First-principles data

When unstrained NiBr2 (R-3m) is measured, the ordered moment is 2 μB (for Ni). When nickel bromide (NiBr2) (R-3m) (under biaxial strain of +1.6% in the (0001) plane) is calculated with DFT (PBE), the largest atomic spin magnetic moment is 1.408 Bohr magnetons.
In experiments on ErP (Fm-3m), the ordered moment is 5.7 μB (powder, for Er, neutron diffraction). When rock-salt erbium phosphide is calculated with DFT (PBE), the largest atomic spin magnetic moment is 2.706 Bohr magnetons.
When a neutral Bi antisite on the Se site (next to 3 Bi) in a sheet of BiSbSe3 (with +1.5% equibiaxial in-plane strain applied to a 35-atom cell) is calculated with HSE06 hybrid DFT, the largest atomic spin magnetic moment is 0.232 Bohr magnetons.
When NiP2GeSe6 (C2) is calculated with rev-vdW-DF2, the largest atomic spin magnetic moment is 1.078 Bohr magnetons.